Simulation summary

When zinc-blende GaSb (space group F-43m) is calculated with r²SCAN+rVV10, the volume is 28.4 Å³ per atom.
When orthorhombic Al1 As6 Cu3 Ga7 In1 S6 (space group Pmm2, #25) is calculated with DFT-r2SCAN, the volume is 21.0 Å³ per atom.
When orthorhombic Ga1 Pr3 Se2 (space group Immm, #71) is calculated with DFT-r2SCAN, the volume is 28.1 Å³ per atom.
We ran optPBE-vdW on cubic Cu1 In1 Mg1 (space group F-43m, #216) and found that its volume is 20.8 Å³ per atom.
When triclinic Bi1 O5 Ru1 (space group P-1, #2) is calculated with r²SCAN+rVV10, the volume is 12.5 Å³ per atom.
When Cd2SnO4 (space group Pbam) is calculated with DFT (LDA), the volume is 12.4 Å³ per atom. Experiment gives it a volume of 12.51 Å³/atom (diffraction).
We ran DFT (LDA) on trigonal Ba2 O9 Sc1 Sr1 Ti2 (space group P-3m1, #164) and found that its volume is 12.5 Å³ per atom.
When Ba2InPaO6 (space group Fm-3m) is calculated with DFT-r2SCAN, the volume is 16.1 Å³ per atom.
When tetragonal Ga4 Zn1 (space group P-42_1c, #114) is calculated with DFT-r2SCAN, the volume is 17.9 Å³ per atom.
When monoclinic C8H24N7Ta (space group C2/m, #12) is calculated with r²SCAN+rVV10, the volume is 8.4 Å³ per atom.
When rhombohedral Cs1 La1 O2 (space group R3m, #160) is calculated with DFT (LDA), the volume is 19.9 Å³ per atom.
When tetragonal C2 Li1 Si1 (space group I4_1/a, #88) is calculated with DFT-r2SCAN, the volume is 16.7 Å³ per atom.
When SbAs3Te6 (space group P21/m) is calculated with r²SCAN+rVV10, the volume is 31.3 Å³ per atom.
When tetragonal Mn12 Th1 (space group I-4m2, #119) is calculated with DFT-r2SCAN, the volume is 16.3 Å³ per atom. Experimentally, Mn12 Th1 (I4/mmm) has a volume of 14.54 Å³/atom (diffraction).
We ran DFT-r2SCAN on tetragonal KN3 and found that its volume is 16.3 Å³ per atom. In experiments on it, the volume is 16.62 Å³/atom (diffraction).
We ran DFT-r2SCAN on rock-salt HfN (space group Fm-3m) and found that its volume is 11.6 Å³ per atom. Experiment gives it a volume of 11.53 Å³/atom (diffraction).
When orthorhombic O2 Te1 (space group Ima2, #46) is calculated with DFT-r2SCAN, the volume is 16.9 Å³ per atom. As measured, O2 Te1 (P41212) has a volume of 14.66 Å³/atom (diffraction).
When tetragonal C1 Ga2 S1 (space group P-4m2, #115) is calculated with PET-OMat-S (machine-learned potential), the volume is 16.2 Å³ per atom.
We ran PET-OMAD-S (machine-learned potential) on rhombohedral Cd1 Hf1 O3 (space group R-3, #148) (+2.4% biaxial strain parallel to (10-10)) and found that its volume is 13.3 Å³ per atom.
We ran DFT-r2SCAN on CePm2ErN4 (space group P2/m) and found that its volume is 15.7 Å³ per atom.
When tetragonal B1 P1 Ru2 Sr1 (space group I4mm, #107) is calculated with DFT-r2SCAN, the volume is 17.4 Å³ per atom.
We ran PET-MAD-S 1.6 (machine-learned potential) on rhombohedral Cl6 In2 K1 Y1 (space group R3, #146) (R3 site ordering, fraction of unlike pairs = 40%) and found that its volume is 30.8 Å³ per atom.
When rhombohedral Cr1 K1 S1 Se1 (space group R3m, #160) is calculated with DFT-r2SCAN, the volume is 21.9 Å³ per atom.
We ran DFT-r2SCAN on rhombohedral Al2 Ti3 (space group R-3m, #166) and found that its volume is 16.5 Å³ per atom.
We ran DFT-r2SCAN on ScZrTi2As2 (space group I4mm) and found that its volume is 17.8 Å³ per atom.
When hexagonal Cl3 Zr1 (space group P6_3/mcm, #193) is calculated with HSEsol, the volume is 29.6 Å³ per atom. Experiment gives Cl3 Zr1 (C2/m) a volume of 40.84 Å³/atom (diffraction).
When rhombohedral Ag2 Al4 Cu1 (space group R3m, #160) (-3% biaxial strain parallel to (0001)) is calculated with DFT-r2SCAN, the volume is 15.0 Å³ per atom.
We ran DFT-PBEsol on trigonal Al2 Fe7 (space group P-3m1, #164) (9 GPa) and found that its volume is 10.8 Å³ per atom.
When Sc4BiTe3 (space group Cmmm) is calculated with PET-MAD-S 1.6 (machine-learned potential), the volume is 25.9 Å³ per atom.
When orthorhombic Ag1 Co1 O4 Pt1 (space group Imma, #74) is calculated with r²SCAN+U, the volume is 11.4 Å³ per atom.
We ran DFT-r2SCAN on orthorhombic I1 O3 Rb1 (space group Pmn2_1, #31) and found that its volume is 18.7 Å³ per atom. Experiment gives I1 O3 Rb1 (Pm-3m) a volume of 18.47 Å³/atom (diffraction).
We ran optB86b-vdW on monoclinic Nb1 Pd2 Te3 (space group P2_1/m, #11) and found that its volume is 24.3 Å³ per atom.